First-principles data

| Compound | Symmetry | System | Functional | Remark | Result | experimental value |
|---|---|---|---|---|---|---|
| Au–diamond (001) interface | - | - | r²SCAN with HSE06 band edges | this method failed its lab check | electron barrier 4.08 eV; hole barrier 1.22 eV | Au on C (diamond): Schottky barrier for holes 1.71 eV (300 K, p-type) |
| Zn$_{2}$Ga | I4/mmm, no. 139 | - | DFT-r2SCAN | - | states at the Fermi level per eV per atom of its element (Zn 3d) 0.007; states at the Fermi level per eV per atom of its element (Ga 4s) 0.041; states at the Fermi level per eV per atom of its element (Ga 4p) 0.39 | - |
| Sr$_{3}$ZnNb$_{2}$O$_{9}$ (strontium zinc niobate) | P$\bar{3}$m1, no. 164 | - | DFT-r2SCAN | - | mean electronic permittivity 4.47 | - |
| LaCuOS (lanthanum copper oxysulfide) | P4/nmm, no. 129 | sulfur-site nitrogen | r²SCAN with HSE06 band edges | further charges may be stable | unpaired electrons (charge 0) 1; unpaired electrons (charge -1) 0.00 | - |
| Sr3In2(SeO3)6 | R-3c | - | r²SCAN shifted to the HSE06 gap | - | refractive index at 589 nm (across c) 1.85; refractive index at 589 nm (along c) 1.73 | - |
| MgTiNi$_{4}$ | F$\bar{4}$3m, no. 216 | - | DFT-PBEsol | - | lowest optical phonon at the zone centre (negative if imaginary) 92.57 cm⁻¹; electron-phonon coupling constant λ 0.155; electrons' mean free path at 300 K 6.269 nm | - |
| InSnTe | R$\bar{3}$m, no. 166 | start: HSE06 | G₀W₀@HSE06 with spin-orbit coupling | - | margin of the class by G0W0 0.16 eV; inversion energy by G0W0 (negative if inverted) 0.16 eV; lasting inversion energy by G0W0 0.16 eV | - |
| Rh$_{3}$Zn$_{2}$Ga | P$\bar{3}$m1, no. 164 | - | DFT-r2SCAN | - | permittivity at 633 nm (ε1) 0.41; permittivity at 633 nm (ε2) 15 | - |
| lithium niobate-type magnesium titanium trioxide | - | - | DFT-r2SCAN | - | mean linear thermal expansion (1000 K) 10.0 ppm/K; mean linear thermal expansion (1300 K) 10.1 ppm/K | - |
| Sr$_{2}$CuFeO$_{3}$S | P4/nmm, no. 129 | - | r²SCAN and PBEsol+U | - | static permittivity 18.0 | - |
| BaTm$_{2}$CuO$_{5}$ | Pnma, no. 62 | - | HSE06+D3 | - | volume 12.7 Å³ per atom | volume 13.39 Å³/atom (diffraction) |
| SrCaAg$_{2}$Zn$_{2}$ | P$\bar{3}$m1, no. 164 | - | DFT-r2SCAN | - | mean Bader charge (Sr) 1.39 e; mean Bader charge (Ca) 1.38 e; mean Bader charge (Ag) -0.99 e; mean Bader charge (Zn) -0.40 e | - |
| FeInF$_{6}$ | R$\bar{3}$, no. 148 | - | r²SCAN+U | - | bulk modulus 23 GPa | - |
| Y$_{6}$GaP$_{2}$S$_{3}$ | C2/m, no. 12 | - | DFT-r2SCAN | - | absorption of a small sphere in water (400 to 700 nm) 19 μm²/μm³; absorption of a small sphere in water (700 to 1350 nm) 12 μm²/μm³ | - |
| GaInAl2N4 | C2/m | -1.5% uniaxial strain along [001] | PET-OMat-S (machine-learned potential) | - | volume 9.8 Å³ per atom | - |
| Sr$_{2}$BiAlO$_{6}$ | I4/m, no. 87 | - | DFT-HSE06 | - | calculated band gap 2.30 eV | - |